Within PBE, a (110) slab of ZnPtZr$_{2}$ (P4mm) (thickness t = 9.5 Å) (remark: doubtful: it includes the strain energy of another functional's geometry) is found to have a surface energy σ of 1.35 J/m². IrSbS (P2$_{1}$/c) was studied in r2SCAN, where its ρ equals 9.93 g/cc, its formation energy ΔE$_{cp}$ relative to the most competing phases equals 25 meV/atom and its E$_{coh}$ equals 4.77 eV atom⁻¹. In the lab, IrSbS (tolovkite, P213) shows a density of 10.5 g/cm³ (calculated from X-ray cell). Within r2SCAN, AcCdInO4 (P4122) is found to have a ρ of 7.50 g/cc, a formation energy ΔE$_{cp}$ relative to the most competing phases of 187 meV/atom and an E$_{coh}$ of 4.79 eV atom⁻¹. RbAu3Se2 (P-3m1) was studied in r2SCAN, where its ρ equals 7.77 g/cc, its formation energy ΔE$_{cp}$ relative to the most competing phases equals -23 meV/atom and its E$_{coh}$ equals 3.18 eV atom⁻¹. rock salt potassium hydride (in the RbH lattice) was studied in HSE06, where its calculated energy gap equals 4.15 eV. Within PBEsol, PdLuSb (F-43m) (in the LuNiSb lattice) is found to have a lowest zone-centre optic mode frequency (negative when imaginary) of 175.4 cm-1. Within r2SCAN, Al$_{3}$Ir$_{2}$ (P-3m1) is found to have an atomic volume of 15.5 Å^3/atom. Within PBEsol, quasi-harmonic to first order, Zn$_{2}$CaSi$_{2}$ (I4/mmm) is found to have an α$_{L}$ (directional mean, 300 K, PBEsol) of 16.1 ppm/K, an average α$_{L}$ (PBEsol, 300–1000 K) of 17.1 ppm/K and a thermodynamic Gruneisen parameter γ$_{th}$ from PBEsol at T = 300 K of 1.65. Within r2SCAN+D4, WMo3Te6Se2 (P-6m2) (remark: or more) is found to have a heaviest principal electron mass of 50 m_0 and a m$_{h}$* along the heaviest direction of 50 m_0. Hg$_{3}$IrCa$_{6}$ (Immm) was studied in r2SCAN, where its ρ equals 6.06 g/cc, its E$_{coh}$ equals 2.57 eV atom⁻¹ and its Fermi-level density of states equals 0.57 per eV per atom. Within r2SCAN, Li$_{4}$GeO$_{4}$ (lithium orthogermanate) (P-1) is found to have a ρ of 3.32 g/cc, a formation energy ΔE$_{cp}$ relative to the most competing phases of 99 meV/atom and an E$_{coh}$ of 4.44 eV atom⁻¹. The (100) surface of β1-NiZn (P4/mmm) (no spin) was studied in r2SCAN, where its work function equals 3.99 eV. Li5Pt (P6/mmm) was studied in r2SCAN, where its heat of formation equals -0.29 eV atom⁻¹. B2 AlY was studied in r2SCAN, where its magnetization M equals 0.00 μB/atom. half-Heusler IrTiSb was studied in LDA, where its heat of formation equals -0.81 eV atom⁻¹. AlIn$_{2}$N$_{3}$ (I-4m2) was studied in PBE, where its calculated energy gap equals 0.55 eV. YSb$_{3}$ (Pm-3m) was studied in r2SCAN, for the best-conducting or the mean polarisation, where its lowest plasmon energy (best-conducting or mean polarization) equals 15.24 eV. Within HSE06, CsCa(CO3)F (P-6m2) is found to have a calculated E$_{g}$^dir of 6.17 eV. Ca2Si (Fm-3m) was studied in PET-OMAD-S (machine-learned potential) (remark: without LO-TO splitting), where its highest phonon wavenumber at q = 0 (without LO–TO splitting) equals 222 cm-1. wurtzite BeO (P63mc) was studied in diffusion Monte Carlo on cohesion (with LDA's fixed nodes), where its atomisation energy per atom calculated with diffusion QMC equals 6.12 eV atom⁻¹. In experiments on it, the cohesive energy is 6.12 eV per atom (heats of formation). Within PBE, IrTaSb (F-43m) is found to have a magnetization M of 0.00 μB/atom. Within r2SCAN, CuPdScSi$_{2}$ (I-4m2) is found to have a heat of formation of -0.69 eV atom⁻¹. Within PET-OMAD-S (machine-learned potential), NbTi$_{2}$CN$_{2}$ (I4mm) is found to have a B$_{0}$ of 268 GPa. V$_{6}$Ta$_{2}$Hf (Imma) was studied in PBE, where its B$_{0}$ equals 175 GPa. Li4AgH3 (I4mm) was studied in r2SCAN, from the optical spectrum, where its free-carrier plasma frequency ω$_{p}$ equals 3.65 eV. zinc blende mercury(II) telluride was studied in PBEsol (remark: doubtful), where its mean linear expansion coefficient α at 300 K equals 5.621 ppm/K. Experiment gives it a linear thermal expansion coefficient of 4 10⁻⁶/K (zincblende, 300 K). VFe$_{3}$O$_{6}$ (Pc) was studied in r2SCAN+U, where its site magnetic moment (max.) equals 3.89 Bohr magnetons, its saturation magnetization equals 0.00 T and its FM stabilisation energy against the most favourable competing order equals -205 meV per magnetic atom. Pt$_{3}$Ca$_{4}$ (P4/mmm) (wavelength: 633, thickness: 10) was studied in PBEsol, for the best-conducting or the mean polarisation, where its lowest plasmon energy (best-conducting or mean polarization) equals 10.06 eV. Within r2SCAN+rVV10, TmAgTe2 (Pmc21) is found to have a ρ of 6.79 g/cc and a formation energy ΔE$_{cp}$ relative to the most competing phases of 171 meV/atom. In experiments on TmAgTe2 (trigonal, CuScS2 type, P3m1), the density is 7.93 g/cm³ (X-ray). NdLi$_{2}$ (I4/mmm) was studied in r2SCAN+rVV10 (remark: 4f moments left out), where its magnetization M equals 0.00 μB/atom. Within MEAM (force field), wurtzite aluminium nitride (P6$_{3}$mc) ((10-10) plane strained biaxially by +0.5%) is found to have an atomic volume of 10.5 Å^3/atom. Experiment gives unstrained AlN (P63mc) a volume of 10.43 Å³/atom (diffraction). Within r2SCAN+rVV10, paraguanajuatite (dibismuth triselenide) is found to have an E$_{exf}$ of 18.2 meV/Å^2.